{"compound": "CaMg2Bi2", "space_group": "P-3m1", "method": "r²SCAN+rVV10", "gap slope with pressure [meV/GPa]": -25.4, "calculated gap slope with log volume [eV]": 1.01, "calculated least direct gap slope with log volume [eV]": -4.04, "hydrostatic bulk modulus [GPa]": 39.9, "expt.": "bulk modulus 37 GPa (synchrotron XRD in a diamond anvil cell)"}
{"compound": "CsHSeO₄ (caesium hydrogen selenate)", "space_group": "#14", "method": "DFT-r2SCAN", "gap slope with pressure [meV/GPa]": 71.7, "calculated gap slope with log volume [eV]": -1.11, "calculated least direct gap slope with log volume [eV]": -1.14, "hydrostatic bulk modulus [GPa]": 15.5}